DFT results

r²SCAN shifted to the HSE06 gap gives Ra2PbThO6 (R-3) a n$_{⊥c}$ (λ = 589 nm) of 2.12 and a c-axis refractive index at 589 nm of 2.11.
r²SCAN gives BaIn (Pmma) a computed energy gap of 0.00 eV.
N12-SX predicts that CsRb$_{2}$TeF (P4/mmm) has a computed smallest valence-to-conduction band gap at the same k-point of 2.923 eV.
r²SCAN gives SrZn(AsO$_{4}$)(OH) (P2$_{1}$2$_{1}$2$_{1}$) a bulk modulus B$_{0}$ of 77 GPa.
r²SCAN predicts that La$_{2}$ScNiPt$_{2}$C$_{4}$ (Pm) has a formation enthalpy of -0.57 eV per atom.
r²SCAN+rVV10 predicts that PaS3 (P21/m) has a closest S–S contact distance of 2.13 Å and a d$_{NN}$(Pa–S) of 2.61 Å.
r²SCAN+U predicts that AgMgNiF$_{6}$ (C2/c) has a gravimetric heat capacity at constant volume (298 K) of 0.624 J/g·K.
r²SCAN predicts that Ti$_{4}$PdBi (C2/m) has a PDOS(E$_{F}$) of titanium 3d orbitals per eV per atom of Ti of 1.07, a PDOS(E$_{F}$) of palladium 4d orbitals per eV per atom of Pd of 0.34, a PDOS(E$_{F}$) of bismuth 6s orbitals per eV per atom of Bi of 0.023 and a PDOS(E$_{F}$) of bismuth 6p orbitals per eV per atom of Bi of 0.10.
In experiments on unstrained Cu3N (Pm-3m), the volume is 13.87 Å³/atom (diffraction). CAM-B3LYP gives cuprous nitride (Pm$\bar{3}$m) (uniaxially strained by -1.5% along [111]) an atomic volume of 14.0 Å3/atom.
r²SCAN predicts that TiMn$_{2}$P$_{2}$ (I4/mmm) has an atomic volume of 12.4 Å3/atom.
r²SCAN+D3(BJ) predicts that a nanosheet of MoReS$_{3}$Se (Cm) (3L) has a cleavage energy of 0.50 J m⁻².
HSE06 predicts that SbSeO (I4/mmm) (remark: without LO-TO splitting) has a highest phonon wavenumber at q = 0 (without LO–TO splitting) of 396 cm⁻¹.
GGA-PBEsol predicts that C15 ZrCo2 (Fd-3m) (+1% biaxial strain in the (001) plane) has a min. optical phonon freq. at Γ (imag. as negative) of 103.4 cm⁻¹.
rVV10 predicts that ordered Ta$_{0.5}$Nb$_{0.5}$Te$_{2}$ (R3m) has a min. optical phonon freq. at Γ (imag. as negative) of 23.00 cm⁻¹.
BEEF-vdW predicts that KAlSe$_{2}$ (R$\bar{3}$m) has a min. optical phonon freq. at Γ (imag. as negative) of 96.48 cm⁻¹.
SevenNet-l3i5 (machine-learned potential) predicts that Zn$_{2}$InN (R$\bar{3}$m) has a min. optical phonon freq. at Γ (imag. as negative) of 27.77 cm⁻¹.